## B2 ScMg
PBEsol, harmonic, at constant volume results
harmonic Cv(298 K) from PBEsol: 46.6 J/(mol K)

## Lu₂SnTe₄ (Pnma, no. 62)
PET-MAD, harmonic, on a structure that the potential relaxed and DFT didn't results
upper-to-lower edge frequency ratio of the lowest phonon band gap (machine-learning potential, 1 if no gap): 1
ZPE (MLIP): 16.8 meV atom⁻¹
S_vib (298 K, MLIP): 337.4 J/(mol K)

## barium samarium tantalate (Ba₂SmTaO₆) (R3̄, no. 148)
r2SCAN, harmonic, at constant volume results
r²SCAN-calculated harmonic lattice heat capacity Cv at 298 K: 209 J/(mol K)

## TbTl7 (Fm-3m)
a learned potential, quasi-harmonic to first order, at constant pressure, on a structure that the potential relaxed and DFT didn't results
heat capacity at constant pressure at 300 K by a learned potential: 208.8 J/(mol K)

## Hg₃Tl₄ (I4̄3d, no. 220)
a learned potential, quasi-harmonic to first order, at constant pressure, on a structure that the potential relaxed and DFT didn't results
heat capacity at constant pressure at 300 K by a learned potential: 189.7 J/(mol K)

## L12 NaPb₃
PBEsol, quasi-harmonic to first order, at constant pressure results
Cp at 300 K (PBEsol): 103.6 J/(mol K)

## lanthanum rhodate (LaRhO₃) (Pnma, no. 62)
a learned potential, harmonic, at constant volume, on a structure that the potential relaxed and DFT didn't results
harmonic vibrational heat capacity at T = 298 K using a machine-learning force field (MLFF): 97.5 J/(mol K)

## In₂GaSb₃ (I4̄m2, no. 119)
DFT-PBEsol results
lowest optical-branch frequency at the BZ center (negative for an imaginary mode): 34.74 cm⁻¹
directionally averaged linear coefficient of thermal expansion (CTE) at 300 K: 5.592 10⁻⁶/K
Grüneisen coefficient at a temperature of 300 K: 0.617
heat capacity Cp at 300 K: 144.96 J/(mol K)
absolute entropy at 298.15 K: 256.44 J/(mol K)

## body-centered cubic vanadium (V)
DFT-PBEsol results
directionally averaged linear coefficient of thermal expansion (CTE) at 300 K: 8.091 10⁻⁶/K
Grüneisen coefficient at a temperature of 300 K: 1.538
heat capacity Cp at 300 K: 24.59 J/(mol K)
absolute entropy at 298.15 K: 30.01 J/(mol K)
experimental value: linear thermal expansion coefficient = 8.4 10⁻⁶/K (298 K), Grüneisen parameter = 1.29, heat capacity = 24.9 J/(mol K) (298.15 K, evaluated compilation), standard entropy = 28.9 J/(mol K) (298.15 K, evaluated compilation)

## Cd₃BeS₄ (P6₃mc, no. 186)
PBEsol, harmonic results
PBEsol first phonon gap edge ratio (upper/lower, 1 if gapless): 1.52
E_ZPE from PBEsol phonons: 41.5 meV atom⁻¹
vibrational contribution to the entropy at T = 298 K from DFT-PBEsol: 248.0 J/(mol K)
harmonic Cv(298 K) from PBEsol: 176.8 J/(mol K)

## Cu₂SiO₃ (Cmc2₁, no. 36)
PET-OMAD-S (machine-learned potential) results
lowest optical-branch frequency at the BZ center (negative for an imaginary mode): 52.91 cm⁻¹
directionally averaged linear coefficient of thermal expansion (CTE) at 300 K: 8.224 10⁻⁶/K
Grüneisen coefficient at a temperature of 300 K: 0.445
heat capacity Cp at 300 K: 110.46 J/(mol K)
absolute entropy at 298.15 K: 135.18 J/(mol K)

## rock-salt RbF (Fm-3m)
PET-OMAD-S (machine-learned potential) results
directionally averaged linear coefficient of thermal expansion (CTE) at 300 K: 37.08 10⁻⁶/K
Grüneisen coefficient at a temperature of 300 K: 1.764
heat capacity Cp at 300 K: 50.90 J/(mol K)
absolute entropy at 298.15 K: 81.08 J/(mol K)
experimental value: linear thermal expansion coefficient = 27 10⁻⁶/K (rock-salt), Grüneisen parameter = 1.41 (298.15 K, thermodynamic), heat capacity = 50.5 J/(mol K) (298 K), standard entropy = 72.8 J/(mol K) (298.15 K)

## α-calcium (Ca)
DFT-PBE results
heat capacity Cp at 300 K: 25.70 J/(mol K)
absolute entropy at 298.15 K: 42.87 J/(mol K)
experimental value: heat capacity = 25.31 J/(mol K) (α, fcc, 298 K), standard entropy = 9.9 cal/(mol K) (α, 298 K)

## BaAgO₂ (P4/mmm, no. 123)
r2SCAN, harmonic results
upper bound over lower bound of the lowest forbidden phonon frequency range (DFT-r2SCAN, 1 if there is none): 1
E_ZPE (r2SCAN): 37.9 meV atom⁻¹
phonon entropy at 298 K calculated with r2SCAN: 123.2 J/(mol K)

## chalcopyrite silver indium telluride (AgInTe2)
PET-OMAD-S (machine-learned potential) results
lowest optical-branch frequency at the BZ center (negative for an imaginary mode): 32.53 cm⁻¹
directionally averaged linear coefficient of thermal expansion (CTE) at 300 K: 11.07 10⁻⁶/K
Grüneisen coefficient at a temperature of 300 K: 1.088
heat capacity Cp at 300 K: 98.32 J/(mol K)
absolute entropy at 298.15 K: 188.36 J/(mol K)
experimental value: linear thermal expansion coefficient = 5.5 10⁻⁶/K

## LaSnH (Cmcm), element: Sn
a learned potential, harmonic, on a structure that the potential relaxed and DFT didn't results
upper-to-lower edge frequency ratio of the lowest phonon band gap (machine-learning potential, 1 if no gap): 1.08
ZPE (MLIP): 62.5 meV atom⁻¹
S_vib (298 K, MLIP): 86.1 J/(mol K)
Sn-projected average phonon frequency ⟨ω⟩ (ML potential): 120 cm⁻¹
√⟨u²⟩ per Cartesian direction for Sn at T = 298 K (machine-learned force field): 0.085 angstrom